Calculated properties

Q: What does r²SCAN+rVV10 give for tetragonal La5InSe8 [No. 82]?
A: The hydrostatic pressure coefficient of the energy gap is -69.8 meV/GPa, the calculated hydrostatic deformation potential of the gap (dE_g/dlnV) is 4.35 eV, the calculated aV (lowest direct gap) is 3.17 eV and the bulk modulus B is 62.3 GPa.

Task: estimate the r²SCAN+U result for FeVO4-IV.
Answer: hydrostatic pressure coefficient of the energy gap -3.9 meV/GPa, calculated hydrostatic deformation potential of the gap (dE_g/dlnV) 0.78 eV, volume scaling exponent of the magnetic moment 0.11 and bulk modulus B 201 GPa
In experiments on FeVO4 (P2/c), the bulk modulus is 174 GPa (high-pressure powder XRD).